| formula | space group | case | method | computed band-gap energy [eV] | measured |
|---|---|---|---|---|---|
| CsRbO | Pnma | - | HSE06 | 3.6 | - |
| NbMnP | P-62m | - | r2SCAN | 0.0 | - |
| diamond cubic Si | - | - | GW (G₀W₀@PBE) | 1.1 | band gap = 1.12 eV (diamond cubic, 300 K, absorptance spectroscopy with Tauc analysis) |
| B2NP | P3m1 | (11-20) face, t_film = 4.3 Å | HSE06 | 1.1 | - |
| Pb2(HF2)(PF6)F2 | P-1 | - | HSE06 | 7.0 | - |
| NaHgSbSe3 | P2_13 | - | r2SCAN+rVV10 | 1.9 | - |
| MgTiO2(OH)2 | P21/c | - | HSE06 | 4.1 | - |
| Au2AsS2 | P-1 | - | HSE06 | 1.3 | - |
| ordered Ga2Se0.5S2.5 | P1 | - | DD-RSH-CAM with spin-orbit coupling | 3.0 | - |
| FeCoNi | I4mm | (100)-plane biaxial strain: -1% | r2SCAN | 0.0 | - |
| Li3As | Fm-3m | - | rev-vdW-DF2 | 1.2 | - |
| CuZn2GaS4 | I-4 | - | HSE06 | 2.5 | - |
| RbNaO | Cmcm | - | GW (G₀W₀@HSE06) | 3.6 | - |
| LiMg2TcH6 | R-3 | - | HSE06 | 3.5 | - |
| B1 BaTe | - | under uniaxial strain of +3.6% in the [001] direction | HSE06 | 2.0 | - |
| CuNi | P4/mmm | (110) face, t_film = 7.0 Å | PBE | 0.0 | - |